First-principles data

| formula | space group | case | theory | remark | net spin moment [μB/atom] | measured |
|---|---|---|---|---|---|---|
| cubic Au1 Mg1 Y4 | F-43m, #216 | - | r2SCAN | - | 0.06 | - |
| monoclinic Ir1 Na1 O6 Y2 | P2₁/c, #14 | - | r2SCAN | - | 0.00 | - |
| monoclinic Br4 Cd1 V1 | C2/m, #12 | - | r2SCAN+U+rVV10 | - | 0.00 | - |
| cubic perovskite SrFeO3 | Pm-3m | +1.5% uniaxial strain along [001] | PBEsol | - | 0.69 | unstrained SrFeO3 (Pm-3m): saturation moment per atom 0.7 μB (in a saturating field, 4 K, pulsed-field magnetization along [111]) |
| hexagonal Mn3 Si1 | P6₃/mmc, #194 | lattice parameters set to Mn₃Ge values | PBEsol | - | 1.13 | - |
| RaReO4 | I41/a | - | r2SCAN | - | 0.00 | - |
| InCr2S4 | Fd-3m | - | r2SCAN | - | 0.97 | - |
| Zr2Rh | I4/mmm | - | PBEsol | - | 0.00 | - |
| Cr3Pd | Pm-3n | on the lattice of V3Pd | AM05 | - | 0.00 | - |
| tetragonal Ag2 Cd1 Po4 Sn1 | I-42m, #121 | - | r2SCAN+rVV10 | - | 0.00 | - |
| rhombohedral Ba1 F6 Ga1 | R-3m, #166 | - | r2SCAN | - | 0.12 | - |
| hexagonal Cu8 Ga4 Gd3 | P6₃mc, #186 | - | PBE+U | - | 1.50 | - |
| hexagonal Al3 Cr1 Si2 Zr3 | P-62m, #189 | - | r2SCAN | - | 0.16 | - |
| cubic Al1 Ca7 | Fm-3m, #225 | - | r2SCAN | - | 0.00 | - |
| monoclinic Fe2 Se3 V1 | P2₁/m, #11 | - | r2SCAN+rVV10 | - | 0.00 | - |
| rhombohedral TiF₃ | - | - | MS2 | - | 0.25 | - |
| trigonal Ba2 Cr1 Se6 Ti1 | P-3m1, #164 | - | r2SCAN+rVV10 | - | 0.00 | - |
| Er2NiAs2 | P63/mmc | - | r2SCAN | 4f moments left out | 0.00 | - |
| hexagonal Co4 Ni3(0001) surface | P6₃/m, #176 | 4.0 Å thick film | PBEsol | - | 1.31 | - |
| Ag2CoGe2Te5 | Pca21 | - | r2SCAN+rVV10 | the magnetic order is undecided | 0.10 | - |
| CePdP | P63/mmc | - | r2SCAN | - | 0.34 | - |
| columbite-type NiNb₂O₆ | - | - | vdW-DF2 | in its own antiferromagnetic order | 0.00 | - |
| monoclinic Ag1 C4 Ca3 O12 | C2, #5 | - | r2SCAN | - | 0.05 | - |
| Sr2LuFeO6 | Fm-3m | - | PBEsol+U | - | 0.30 | - |
| rhombohedral Ca3 O12 Ru2 Zn5 | R32, #155 | - | PBEsol | - | 0.18 | - |
| tetragonal Hf1 Mn1 Ru1 Zr1 | P4mm, #99 | - | r2SCAN | - | 0.48 | - |
| triclinic Mo1 N1 Sc2 | P-1, #2 | - | r2SCAN | - | 0.00 | - |
| cubic Co2 Ge1 Zr1 | Fm-3m, #225 | - | r2SCAN | - | 0.50 | - |
| hexagonal Se1 V1 | P6₃/mmc, #194 | uniaxial [1-100] strain of +2.4%, laterally clamped | r2SCAN | not the ground state | 1.50 | - |
| monoclinic Co2 Pd12 Rh1 | C2/m, #12 | - | PBEsol | doubtful: it relaxed to a cell whose proportions differ from the given one's by over 8% | 0.53 | - |
| orthorhombic Co1 O4 Pt1 Zn1 | Imma, #74 | - | optB88-vdW | - | 0.39 | - |
| orthorhombic Bi1 Mn1 O5 Sn1 | Pbam, #55 | - | r2SCAN+U | - | 0.00 | - |